{"formula": "CuNi2P2", "sg": "Cmcm, no. 63", "xc": "r2SCAN", "formation energy [eV per atom]": -0.29}
{"formula": "Mg2MnC3N6", "sg": "C2/m, no. 12", "xc": "r2SCAN", "total magnetic moment per atom [μ_B/atom]": 0.00}
{"formula": "C6H8N10O10", "sg": "P-1, no. 2", "xc": "HSE06+D3", "V/N [Å^3/atom]": 10.1, "experimental value": "volume 10.11 Å³/atom (173 K, diffraction)"}
{"formula": "Ba2GdTaO6", "sg": "Fm-3m", "xc": "r2SCAN", "E_hull [meV atom⁻¹]": 0.0, "atomisation energy per atom [eV per atom]": 6.73, "volumetric mass density [g/cm³]": 7.61, "formation energy with SOC [eV per atom]": -3.420}
{"formula": "Sm2O2CN2", "sg": "P-3m1, no. 164", "case": "nitrogen self-interstitial (N_i), growth conditions most conducive to defect formation", "xc": "r²SCAN with HSE06 band edges", "remark": "further charges may be stable", "ΔEf(q = -3) with the Fermi energy at the VBM [eV]": 13.89}
{"formula": "Ag4CuMg3", "sg": "I4/mmm, no. 139", "xc": "r2SCAN", "shear modulus G [GPa]": 26.7, "Young's modulus (Y) [GPa]": 72.0, "Poisson's ratio": 0.35, "volumetric mass density [g/cm³]": 6.95, "bulk modulus (K) [GPa]": 80.0, "elastic anisotropy (universal index)": 5.5}
{"formula": "GaBiO3", "sg": "Pmc21, no. 26", "xc": "r2SCAN", "remark": "signs depend on the cell's orientation", "electronic contribution to the Pockels coefficient r51 [pm/V]": 0.03, "electronic contribution to the Pockels coefficient r33 [pm/V]": 1.17, "electronic contribution to the Pockels coefficient r42 [pm/V]": 0.63, "electronic contribution to the Pockels coefficient r23 [pm/V]": 0.62, "electronic contribution to the Pockels coefficient r13 [pm/V]": 0.03}
{"formula": "Au4MgY2Ca", "sg": "R-3m, no. 166", "xc": "r2SCAN", "DOS(EF) [per eV per atom]": 0.51}
{"formula": "Rb3PmB2O6", "sg": "P-3m1, no. 164", "xc": "r2SCAN", "remark": "4f levels left out", "E_hull [meV atom⁻¹]": 0.0, "volumetric mass density [g/cm³]": 4.29}
{"formula": "HfPuRb2Te4", "sg": "P2/m, no. 10", "xc": "r²SCAN+rVV10", "electric field gradient Vzz at Hf [×10²¹ V/m²]": -6.56, "η of the EFG at Hf": 0.30, "absolute value of the nuclear quadrupole coupling constant of hafnium [MHz]": 535, "highest Hf NQR frequency [MHz]": 114}
{"formula": "Al2LiRbCl8", "sg": "R-3, no. 148", "xc": "r²SCAN+rVV10", "average electron effective mass [m_e]": 0.44}
{"formula": "Al2Ir3Ta", "sg": "P4/mmm, no. 123", "xc": "r2SCAN", "DOS near EF (about ±0.2 eV) [states/eV per atom]": 0.254}
{"formula": "TaLuMg2O6", "sg": "R3, no. 146", "xc": "HSE06", "remark": "doubtful", "mh* (harmonic average over directions) [m_e]": 2.038}
{"formula": "orthorhombic SiS2", "xc": "vdW-DF2", "formation energy [eV per atom]": -0.65, "experimental value": "formation enthalpy -250 kJ/mol (298 K, thermochemical tables)"}
{"formula": "PtAgAu14", "sg": "Amm2", "xc": "r2SCAN", "bare plasma frequency ωpl [eV]": 6.65, "root-mean-square Fermi velocity [×10⁵ m/s]": 10.5, "electrical resistivity times electron MFP [×10⁻¹⁶ Ω m²]": 12.3, "lowest Drude plasma frequency [eV]": 6.32, "maximum Drude plasma frequency [eV]": 7.23, "resistivity–mean free path product along the best axis [×10⁻¹⁶ Ω m²]": 10.6}
{"formula": "TaNbO4", "sg": "I41/a", "case": "neutral Ta vacancy, Ta-rich", "xc": "r2SCAN", "defect formation enthalpy ΔHf [eV]": 2.08}
{"formula": "BeMgSe2", "sg": "Cm, no. 8", "case": "p-type transport", "xc": "r²SCAN + spin-orbit coupling", "thermopower at 900 K for a doping level of 1e+18 cm⁻³ [uV/K]": 701, "thermopower at 900 K for a doping level of 1e+19 cm⁻³ [uV/K]": 503, "thermopower at 900 K for a doping level of 1e+20 cm⁻³ [uV/K]": 311, "thermopower at 900 K for a doping level of 1e+21 cm⁻³ [uV/K]": 148}
{"formula": "sulvanite VCu3S4", "sg": "P-43m, no. 215", "xc": "HSE06+D3", "V/N [Å^3/atom]": 18.8, "experimental value": "volume 19.59 Å³/atom (diffraction)"}
{"formula": "CdNH2I", "sg": "Pmma, no. 51", "xc": "HSE06", "calculated Eg (monolayer) [eV]": 3.75}
{"formula": "NbK2CsO4", "sg": "I-42m, no. 121", "xc": "r2SCAN", "in-plane electron effective mass m*ab [m_e]": 0.57, "effective electron mass in the c direction [m_e]": 0.62}
{"formula": "CdTe(110)/Al interface", "xc": "r2SCAN", "interfacial energy γ [J m-2]": 0.81}
{"formula": "GaAuY", "sg": "Pnma, no. 62", "xc": "r2SCAN", "interband imaginary permittivity ε″ at 0.5 eV": 21, "interband imaginary permittivity ε″ at 0.75 eV": 28, "interband imaginary permittivity ε″ at 1 eV": 30, "interband imaginary permittivity ε″ at 1.25 eV": 25, "interband imaginary permittivity ε″ at 1.5 eV": 24, "interband imaginary permittivity ε″ at 2 eV": 15}
{"formula": "NaAu3Sn4", "sg": "P63mc", "case": "(11-20) surface", "xc": "r2SCAN", "E_surf [J m-2]": 0.53}
{"formula": "ZrAg3LiSe4", "sg": "P-43m, no. 215", "xc": "PBEsol", "lowest zone-centre optic mode frequency (negative when imaginary) [cm-1]": 37.22, "mean high-frequency relative permittivity": 6.497, "long-wavelength index of refraction (isotropic average)": 2.549, "birefringence (ne − no)": 0.000}
{"formula": "Sn3GeC10", "sg": "R3m, no. 160", "xc": "LDA", "V/N [Å^3/atom]": 10.9}
{"formula": "HgAg2SrBr6", "sg": "R3, no. 146", "xc": "r²SCAN+rVV10 shifted to the HSE06 gap", "ordinary refractive index at 589 nm": 2.19, "c-axis refractive index at 589 nm": 2.18}
{"formula": "CoNiPt2", "sg": "Pmmm", "case": "2 + 2 superlattice", "xc": "r2SCAN", "total magnetic moment per atom [μ_B/atom]": 0.93}
{"formula": "Al4GaAs5", "sg": "Imm2, no. 44", "xc": "PET-MAD-S 1.6 (machine-learned potential)", "lowest zone-centre optic mode frequency (negative when imaginary) [cm-1]": 69.65, "direction-averaged lattice contribution to the thermal conductivity at 300 K [W/m·K]": 42.32, "average lattice thermal conductivity of the isotopically pure crystal at 300 K [W/m·K]": 42.75}
{"formula": "Zr3Cu3Zn8", "sg": "Immm", "xc": "r2SCAN", "calculated band gap Eg [eV]": 0.00}
{"formula": "Ba5Si2N6", "sg": "C2/c", "xc": "HSE06", "calculated minimum direct band gap [eV]": 1.99, "calculated band-gap energy (incl. SOC) [eV]": 1.99}
{"formula": "KNdPdO3", "sg": "C2/m", "xc": "HSE06", "clamped-ion dielectric permittivity ε(∞)": 4.37, "refractive index": 2.09, "birefringence": 0.328, "sub-bandgap reflectance": 0.125, "electronic polarizability volume [Å³ per formula unit]": 11.8}
{"formula": "Sr2Ba3Si2N6", "sg": "C2/c, no. 15", "case": "at a temperature of 300 K", "xc": "r2SCAN", "median heat-carrier MFP [nm]": 20, "κ-weighted median phonon speed [km/s]": 2.1, "κ-weighted median phonon relaxation time [ps]": 9.2}